- holmium vanadate in I41/amd: BEEF-vdW (remark: 4f levels left out) theoretical band gap 2.91 eV [experiment: band gap 3.79 eV (optical absorption)]
- TiNb3Te3I5 in Cm: HSE06 hybrid DFT theoretical band gap 1.11 eV
- cobalt digermanide in Pnnm: DFT (PBEsol) theoretical band gap 0.00 eV [experiment: CoGe2 (phase not stated): band gap 0 eV (metallic, no gap)]
- diindium trioxide in Pnma: r2SCAN meta-GGA theoretical band gap 0.90 eV [experiment: In2O3 (cubic bixbyite, Ia-3): band gap 2.7 eV (single crystal, photoemission)]
- Li2CdZrSe4 in P2/m: r2SCAN meta-GGA theoretical band gap 0.73 eV
- K3ScSb2O6 in P-3m1: HSE06 hybrid DFT theoretical band gap 3.69 eV
- Ag2ZnSiSe2S2 in Pc: HSE06 hybrid DFT theoretical band gap 2.11 eV
- Ag3TcBr7 in Cm: HSE06 hybrid DFT theoretical band gap 1.96 eV
- Ba2PaIrS6 in Fm-3m: HSE06 hybrid DFT theoretical band gap 2.18 eV
- Bi2GeO5 in Cmc21, +0.75% biaxial strain in the (100) plane: r2SCAN meta-GGA theoretical band gap 2.95 eV [experiment: Bi2GeO5 (orthorhombic, Cmc21): optical gap 3.35 eV (powder, nanostructure, from absorption edge near 370 nm, nanosheet microflowers, UV-vis diffuse reflectance)]
- C8H12N2NiO4S in Pmc21: HSE06 hybrid DFT theoretical band gap 4.99 eV
- ilmenite NaBiO3 in R-3: G0W0 with spin-orbit coupling theoretical band gap 3.04 eV [experiment: band gap 2.6 eV]
- SrSbO2Cl in Cmcm, (100) surface, 5.6 Å film: HSE12 theoretical band gap 3.50 eV
- PbLa3O6 in R-3: HSE06 hybrid DFT theoretical band gap 2.93 eV
- Sr2GaTaO6 in I4/m: DD-r2SCANH with spin-orbit coupling theoretical band gap 6.61 eV
- NaGe3SbTe5 in R3m: HSE06 hybrid DFT theoretical band gap 1.12 eV
- TlMgMnCl5 in C2/c: r2SCAN+U+rVV10 theoretical band gap 4.57 eV
- NiAs-type chromium monoselenide in P63/mmc: HSE06 hybrid DFT theoretical band gap 0.00 eV
- ordered Ge0.1Sn0.9 in R3m: HSE06 hybrid DFT theoretical band gap 0.00 eV
- FeCo3Pt3 in Cm: HISS theoretical band gap 0.00 eV
- BSe in R3m: HSE06 hybrid DFT theoretical band gap 2.64 eV
- tungsten tetrabromide oxide in I4, under biaxial strain of -0.75% in the (001) plane: HSE06 hybrid DFT theoretical band gap 1.77 eV
- Sr2AgSb in R-3m: PBEsol+D3(BJ) theoretical band gap 0.00 eV
- TiRu7 in Fm-3m, at the lattice parameters of TiCo7: DFT (PBEsol) theoretical band gap 0.00 eV
- Li2CaO2 in P-3m1: HSE06 hybrid DFT theoretical band gap 6.39 eV
- PaHBrCl in R3m: HSE06 hybrid DFT theoretical band gap 0.18 eV
- Ge2C in C2221: r2SCAN meta-GGA theoretical band gap 0.00 eV
- tetragonal LaVO4 in I41/amd: HSE06 hybrid DFT theoretical band gap 4.55 eV [experiment: LaVO4 (monoclinic monazite, P21/c): band gap 3.4 eV (powder, 300 K, diffuse reflectance)]
- K2PdTe2 in Cmc21: r2SCANh theoretical band gap 1.59 eV
- NaAg2AlF6 in Fm-3m: HSE12s theoretical band gap 4.93 eV
- Be2Mg2STe3 in P-4m2: DFT-LDA theoretical band gap 1.94 eV
- C20H14Br4N6O6 in P-1: HSE06 hybrid DFT theoretical band gap 2.98 eV